First-principles data

Q: What does r2SCAN give for Mg2Pd3Au4 (space group C2/m)?
A: The absorptive part of the interband relative permittivity at 0.5 eV is 78, the absorptive part of the interband relative permittivity at 0.75 eV is 39, the absorptive part of the interband relative permittivity at 1 eV is 22, the absorptive part of the interband relative permittivity at 1.25 eV is 13, the absorptive part of the interband relative permittivity at 1.5 eV is 13 and the absorptive part of the interband relative permittivity at 2 eV is 12.

Task: estimate the r2SCAN0 result for Ba2YTaO6 (space group Fm-3m).
Answer: calculated band gap Eg 6.2 eV
When Ba2YTaO6 (Fm-3m) is measured, the band gap is 4.6 eV (powder, diffuse reflectance).

Task: estimate the r2SCAN+U result for Ac2MnFeO6 (space group Cmmm).
Answer: electric field gradient Vzz at Mn 5.37 ×10²¹ V/m², quadrupole asymmetry parameter for manganese 0.90, Mn quadrupolar coupling magnitude 42.9 MHz, maximum manganese nuclear quadrupole resonance (NQR) frequency 11.5 MHz, electric field gradient Vzz at Fe 4.49 ×10²¹ V/m² and quadrupole asymmetry parameter for iron 0.54

Task: estimate the r2SCAN+rVV10 result for monoclinic C₈H₄O₆U (space group C2/c).
Answer: 6d orbital population per U atom (occupied states) 1.7, occupied U 6d band center relative to the valence band maximum -3.87 eV, 5f orbital population per U atom (occupied states) 2.6, occupied U 5f band center relative to the valence band maximum -1.98 eV, 1s orbital population per H atom (occupied states) 0.7 and occupied H 1s band center relative to the valence band maximum -5.13 eV

Q: What does r2SCAN give for CaLaNi2Sb2 (space group P63/mmc)?
A: The absorptive part of the interband relative permittivity at 3 eV is 7.5 and the absorptive part of the interband relative permittivity at 5 eV is 8.9.

Q: What does HSE06 give for tetragonal Cl₇Cr₂K₃ (space group I4/mmm)?
A: The max abs(m) in Cr atomic spheres is 3.54 μ_B.

Task: estimate the r2SCAN+rVV10 with HSE06 band edges result for the monoclinic NdSe₂(100)/rhombohedral RbSmSe₂(101̄1) heterojunction, coincidence cell 2 (remark: 4f levels left out).
Answer: valence band lineup (NdSe₂ measured from RbSmSe₂) 0.835 eV and conduction band lineup (NdSe₂ measured from RbSmSe₂) -1.23 eV

Q: What does DD-RSH-CAM give for interstitial S in monoclinic Cu₂S₃Si (remark: further charges may be stable)?
A: The transition level ε(0/2-) measured from the VBM is 2.24 eV and the transition level ε(0/2-) measured down from the CBM is 0.71 eV.

Task: estimate the r2SCAN result for monoclinic Ca₈InIr₂ (space group C2).
Answer: bare plasma frequency ωpl 2.13 eV, vF,rms 3.01 ×10⁵ m/s, resistivity–mean free path product (ρλ) 35.1 ×10⁻¹⁶ Ω m², minimum plasma frequency 1.71 eV, plasma frequency along the direction where it is highest 2.53 eV and ρ0λ along the best axis 27.1 ×10⁻¹⁶ Ω m²

Task: estimate the r2SCAN+rVV10 result for LaPdBr (space group P-3m1).
Answer: electric field gradient Vzz at La -0.76 ×10²¹ V/m², quadrupole asymmetry parameter for lanthanum 0.00, La quadrupolar coupling magnitude 3.79 MHz, maximum lanthanum nuclear quadrupole resonance (NQR) frequency 0.812 MHz, electric field gradient Vzz at Br -2.25 ×10²¹ V/m² and quadrupole asymmetry parameter for bromine 0.00

Task: estimate the r2SCAN+U result for triclinic F₆KMn (space group P1̄).
Answer: atomic volume 14 A^3/atom

Task: estimate the r2SCAN result for tetragonal AuCaGa₅ (space group P4/mmm).
Answer: L* (CIELAB colour) 87, CIE 1976 a* coordinate -1, colour coordinate b* 2 and CIELAB chroma 2

Task: estimate the r2SCAN+rVV10 result for triclinic C₂₃H₃₂O₆ (space group P1).
Answer: bulk modulus B 16 GPa

Q: What does r2SCAN give for rhombohedral copper chromium diselenide (CuCrSe₂) (space group R3m) (remark: may be too low, without LO-TO splitting)?
A: The phonon cut-off frequency ν_max is 298 cm^-1.

Task: estimate the r2SCAN+rVV10 result for glassy 54ZrO₂–46HfO₂ (mol%) (remark: a learned potential made the glass).
Answer: Cahill-Pohl lower limit to the thermal conductivity at 300 K 0.95 W/m-K, Cahill-Pohl minimum thermal conductivity at high temperature 1.1 W/m-K, longitudinal speed of sound 5.09 km s⁻¹ and transverse sound velocity 2.65 km s⁻¹

Task: estimate the r2SCAN+rVV10 result for t-ZrO₂(001)/cubic RuSe₂(100).
Answer: interface separation energy 0.852 J/m², shortest distance across the interface 2.24 Å and interface dipole potential 0.156 eV

Task: estimate the r2SCAN result for tetragonal Al₂GeN₄Zn (space group I4̄).
Answer: atomic volume 11 A^3/atom

Q: What does vdW-DF-cx give for vanadium-site Au in trigonal CV₂ (space group P3̄m1) (substituted fraction x = 1/18) (remark: doubtful: it includes the strain energy of another functional's geometry)?
A: The substitutional energy is 3.0 eV.

Task: estimate the r2SCAN shifted to the HSE06 gap result for Tl2Cd2(SO4)3 (space group P212121).
Answer: long-wavelength refractive index 1.76, clamped-ion dielectric permittivity ε(∞) 3.10, refractive index n (λ = 589 nm) 1.78, birefringence Δn at long wavelengths 0.004, double refraction for 589 nm light 0.004 and Abbe number 47
Measurements on Tl2Cd2(SO4)3 (langbeinite) find a refractive index of 1.73 (single crystal, at 589 nm).

Q: What does r2SCAN+rVV10 give for orthorhombic Cu₅SnTh (201) (space group Pnma)?
A: The work function Φ is 4.3 eV.

Task: estimate the r2SCAN result for NiSi3 (space group P63/mcm).
Answer: formation enthalpy 0.3 eV atom⁻¹

Task: estimate the r2SCAN result for cubic AlCr₆Ge (space group Pm3̄).
Answer: total magnetic moment per atom 0.0 μB/atom

Q: What does r2SCAN+U give for tetragonal chromium ferrite (Fe₂CrO₄) (space group P4₁)?
A: The stiffness matrix element C11 is 307 GPa, the stiffness matrix element C12 is 136 GPa, the stiffness matrix element C13 is 154 GPa, the stiffness matrix element C33 is 265 GPa, the stiffness matrix element C44 is 75.8 GPa and the stiffness matrix element C66 is 64.3 GPa.

Q: What does PBEsol + SOC give for cubic gold diantimonide (AuSb₂) (space group Pa3̄)?
A: The superconducting transition temperature for μ* = 0.10 is 0.59 K and the superconducting transition temperature for μ* = 0.16 is 0.13 K.